Computed values

orthorhombic Mn<sub>2</sub>Ba<sub>3</sub>As<sub>2</sub>Te<sub>2</sub> [Pnma, orthorhombic]
functional: r²SCAN+rVV10
magnetic moment: 0.00 μB/atom

orthorhombic SnGaZnSc [Pmmm, orthorhombic]
functional: r2SCAN
bulk modulus: 77 GPa

trigonal GdCs<sub>3</sub>Sb<sub>2</sub>O<sub>6</sub> [P-3m1, trigonal]
functional: r²SCAN shifted to the HSE06 gap
refractive index at 589 nm (across c): 1.97
refractive index at 589 nm (along c): 1.89

orthorhombic Bi<sub>2</sub>ZnMgNa<sub>2</sub> [Ibam, orthorhombic]
functional: r²SCAN+rVV10
formation energy: -0.39 eV/atom

AmTiSiO5 [Cc]
functional: r²SCAN+U
magnetic moment: 0.00 μB/atom

rhombohedral Ni<sub>3</sub>MgF<sub>8</sub> [R-3m, rhombohedral], two-dimensional (2D) nanosheet, 2 ML
functional: OFR2
surface electron affinity: 4.95 eV

monoclinic Cu<sub>6</sub>PtPd<sub>3</sub> [P2<sub>1</sub>/m, monoclinic]
functional: r2SCAN
plasma frequency: 4.98 eV
rms Fermi velocity: 7.22 ×10⁵ m/s
resistivity times mean free path: 15.0 ×10⁻¹⁶ Ω m²
lowest plasma frequency: 4.83 eV
highest plasma frequency: 5.22 eV
resistivity times mean free path along best axis: 13.9 ×10⁻¹⁶ Ω m²

triclinic CrSnB<sub>2</sub>O<sub>6</sub> [P-1, triclinic]
functional: HSE06
sizes of the largest moments within atomic spheres (Cr): 3.22 μB

amorphous Se-As (30 at.% As, balance Se)
functional: r²SCAN+rVV10
remark: a learned potential made the glass
density: 4.374 g/cm³
Young's modulus: 14.403 GPa
mean coordination: 2.300
mean bond length: 2.414 Å
formation energy: -0.004 eV/atom

serpentine Ni<sub>3</sub>Ge<sub>2</sub>O<sub>9</sub>H<sub>4</sub> [P31m, trigonal]
functional: r²SCAN+U+rVV10
volume: 10.2 Å³/atom

rhombohedral Mg<sub>3</sub>Li<sub>2</sub>GeSi [R3m, rhombohedral]
functional: r2SCAN
hole mass (in the ab plane): 0.26 m_e
hole mass (along c): 0.85 m_e

4H-SiC [P6<sub>3</sub>mc, hexagonal], complex of Cl incorporated on the C sublattice and Sc incorporated on the Si sublattice (Cl<sub>C</sub>–Sc<sub>Si</sub>)
functional: HSE06
transition level above valence band (-1/-2): 3.04 eV
transition level below conduction band (-1/-2): 0.10 eV

β-SrCN<sub>2</sub>
functional: optB88-vdW
volume: 17.1 Å³/atom
expt.: volume 17.12 Å³/atom (293 K, diffraction)

tetragonal Mg<sub>2</sub>LaH<sub>7</sub> [P4<sub>1</sub>2<sub>1</sub>2, tetragonal]
functional: r²SCAN + spin-orbit coupling
valence spin splitting: 43 meV
conduction spin splitting: 10 meV

gaspéite (NiCO<sub>3</sub>)
functional: r²SCAN+U
rms displacement along one axis at 0 K (Ni): 0.039 Å
rms displacement along one axis at 0 K (C): 0.047 Å
rms displacement along one axis at 0 K (O): 0.053 Å

Ba2Cu3O5 [Cmmm], at 300 K
functional: r2SCAN
median free path (heat carriers): 24 nm
median speed (heat carriers): 2.8 km/s
median lifetime (heat carriers): 8.0 ps